Calculated properties

1. A15 Mo$_3$Ga: PET-OMAD-S (machine-learned potential) lowest ω$_{opt}$(Γ) (< 0 if imaginary) 146.0 cm-1, average linear CTE at 300 K 6.489 ppm/K, Grüneisen constant γ at 300 K 1.735, C$_p$ at 300 K 93.32 J/(mol K), S at 298.15 K 113.08 J/(mol K)
2. chalcopyrite AgGaSe$_2$ [No. 122], element: Ag: r²SCAN, harmonic, at constant volume molar heat capacity at constant volume at 298 K (harmonic, r²SCAN) 95.2 J/(mol K)
3. sphalerite-type CdSe: PBEsol average linear CTE at 300 K 3.649 ppm/K, Grüneisen constant γ at 300 K 0.406, C$_p$ at 300 K 48.18 J/(mol K), S at 298.15 K 86.26 J/(mol K) [experimental value: CdSe (P63mc): linear thermal expansion coefficient 3.8 10⁻⁶/K (300 K), heat capacity 49.8 J/(mol K) (300 K); CdSe (α, P63mc): standard entropy 86.76 J/(mol K) (298.15 K, low-temperature calorimetry)]
4. hcp MoH, element: Mo: PET-MAD, harmonic (on a structure that the potential relaxed and DFT didn't) first phononic band gap edge ratio from a machine-learned interatomic potential (upper/lower, 1 when there is no gap) 3.59, zero-point energy from a machine-learned potential 87.4 meV atom⁻¹, S$_{vib}$ (298 K, MLIP) 38.8 J/(mol K), lattice specific heat C$_v$ at 298 K (harmonic phonons, ML potential) 32.2 J/(mol K), average vibrational frequency of Mo from a machine-learning potential 144 cm-1, rms displacement of Mo along one axis at 298 K from a machine-learned potential 0.073 angstrom
5. Ba [No. 229]: PBEsol average linear CTE at 300 K 18.85 ppm/K, Grüneisen constant γ at 300 K 0.715, C$_p$ at 300 K 26.02 J/(mol K), S at 298.15 K 62.54 J/(mol K) [experimental value: linear thermal expansion coefficient 19 10⁻⁶/K (mean, mostly over 0-100 C), Grüneisen parameter 0.86 (bcc), heat capacity 28.07 J/(mol K) (bcc, 298 K), standard entropy 62.8 J/(mol K) (bcc, 298 K)]
6. Ca$_6$As$_2$PI$_3$ [No. 12]: PBEsol mean high-frequency relative permittivity 6.470, average linear CTE at 300 K 19.43 ppm/K, Grüneisen constant γ at 300 K 1.496, C$_p$ at 300 K 293.5 J/(mol K), S at 298.15 K 463.1 J/(mol K), polarization-averaged long-wavelength refractive index 2.544
7. lutetium palladium germanide LuPd$_2$Ge$_2$ [No. 139], element: Ge: PBEsol, harmonic edge ratio ν$_{high}$/ν$_{low}$ of the lowest-frequency vibrational band gap calculated with PBEsol (1 if no gap opens) 1.24, PBEsol zero-point energy 25.5 meV atom⁻¹, phonon entropy at 298 K calculated with the PBEsol functional 199.0 J/(mol K), mean vibration frequency ⟨ω⟩ of germanium atoms with the PBEsol functional 182 cm-1, Ge-sublattice mean force constant with the PBEsol functional 165 N/m, DFT-PBEsol per-axis ⟨u²⟩^(1/2) of Ge at T = 0 K 0.042 angstrom
8. BaAlSiH [No. 156]: PBEsol S at 298.15 K 95.72 J/(mol K)
9. Na$_3$Li intermetallic [No. 225]: PBE (remark: doubtful) average linear CTE at 300 K 51.16 ppm/K, Grüneisen constant γ at 300 K 1.155, C$_p$ at 300 K 103.64 J/(mol K), S at 298.15 K 175.44 J/(mol K)
10. hafnium titanium nitride Hf$_2$TiN [No. 38]: PBEsol, quasi-harmonic to first order, at constant pressure C$_p$ at 300 K (PBEsol) 86.8 J/(mol K)
11. CSi7 [P3m1]: PBEsol lowest ω$_{opt}$(Γ) (< 0 if imaginary) 77.80 cm-1, C$_p$ at 300 K 156.16 J/(mol K)
12. rock-salt RbF [No. 225]: PET-OMAD-S (machine-learned potential) average linear CTE at 300 K 37.09 ppm/K, Grüneisen constant γ at 300 K 1.765, C$_p$ at 300 K 50.90 J/(mol K), S at 298.15 K 81.06 J/(mol K) [experimental value: linear thermal expansion coefficient 34 10⁻⁶/K (NaCl structure, 298 K, dilatometer), Grüneisen parameter 1.4 (298 K, thermodynamic Grüneisen parameter), heat capacity 12.6 cal/(mol K) (298 K), standard entropy 18 cal/(mol K) (298 K)]